r2SCAN gives CGe₆Sc₁₀ (P3̄1m) a V/N of 19.1 Å³ per atom.

optPBE-vdW predicts that Nb₃Pd (Pm3̄n) has a V/N of 17.6 Å³ per atom.

r²SCAN+rVV10 predicts that C₁₄H₁₄N₂Na₂O₅ (Pc) has a V/N of 9.0 Å³ per atom.

r2SCAN gives EuCmO4 (R-3m) a V/N of 13.2 Å³ per atom.

PBEsol gives As₂In₅N₃ (R3m) a V/N of 19.9 Å³ per atom.

r2SCAN gives Au₂Ga₂ScZr (P6̄m2) a V/N of 18.4 Å³ per atom.

PET-OMat-S (machine-learned potential) predicts that AlNiPtZn (I4̄m2) has a V/N of 13.4 Å³ per atom.

r2SCAN gives SrNi5Sb3 (Cmcm) a V/N of 17.8 Å³ per atom.

PET-OMAD-S (machine-learned potential) gives O₈PVY₂ (I4̄m2) a V/N of 12.5 Å³ per atom.

PET-OMAD-S (machine-learned potential) predicts that CaCdF₄ (P4/mmm) has a V/N of 13.2 Å³ per atom.

r²SCAN+rVV10 predicts that MgSn2Sb2 (P-3m1) has a V/N of 28.0 Å³ per atom.

r2SCAN gives a disordered solid solution of Ru₀.₂₅Ti₀.₇₅ (P6₃/mmc) (remark: The cell didn't keep the structure that is given, since the atoms of one kind of site moved 0.43 Å together, its atoms lie 0.42 Å (rms) from their sites and it was strained by 11%, so its values are those of a distorted form) a V/N of 15.8 Å³ per atom.

r2SCAN predicts that O₄TiW (Imm2) has a V/N of 16.1 Å³ per atom.

r2SCAN predicts that As₂NiSrTi (I4̄m2) has a V/N of 20.3 Å³ per atom.

MS1 gives Ge₄Hf₃Sb₄Zr (I4mm) a V/N of 20.4 Å³ per atom.

r2SCAN predicts that Al₂AmO₈Si₂ (P3̄c1) has a V/N of 13.9 Å³ per atom.

r2SCAN predicts that Al₄In₃N₁₂SbSnZn₃ (P1) has a V/N of 12.7 Å³ per atom.

r²SCAN+D3(BJ)-ATM gives Zn2SnSiAs4 (I-4) a V/N of 23.0 Å³ per atom.

PET-MAD-S 1.6 (machine-learned potential) gives In2Ga2AlSb5 (R3m) a V/N of 31.5 Å³ per atom.

MACE-MPA-0 (machine-learned potential) gives AgO₂Pd (R3̄m) a V/N of 14.2 Å³ per atom.

r²SCAN+rVV10 predicts that Be₄MgSe₅ (P2₁) has a V/N of 18.6 Å³ per atom.

r2SCAN predicts that NaAlH4 (I41/a) has a V/N of 11.3 Å³ per atom. When it is measured, the volume is 11.92 Å³/atom (diffraction).

r²SCAN+rVV10 predicts that Ga2Te2Se (Imm2) has a V/N of 29.3 Å³ per atom.

PBEsol gives Al₂CTi₆ (Fm3̄m) a V/N of 15.1 Å³ per atom.

revTPSS gives cubic antiperovskite IK₃O a V/N of 30.7 Å³ per atom. In the lab, IK3O (Pm-3m) shows a volume of 29.49 Å³/atom (diffraction).

LC-ωPBE predicts that Al₄As₅B₂P (P3m1) has a V/N of 18.6 Å³ per atom.

r2SCAN gives LuNi (Pm3̄m) a V/N of 17.5 Å³ per atom.

r2SCAN predicts that CrGaMn₂ (P4/mmm) has a V/N of 14.5 Å³ per atom.

r2SCAN gives wurtz-stannite Cu₂FeS₄Si a V/N of 17.9 Å³ per atom.

r2SCAN predicts that O₄RhV (I4₁md) has a V/N of 10.1 Å³ per atom.

r²SCAN+D3(BJ) gives N (C2/c) (at 8 GPa) a V/N of 12.6 Å³ per atom.

LDA predicts that CaCu₂SSe₃Sn (Cm) has a V/N of 24.0 Å³ per atom.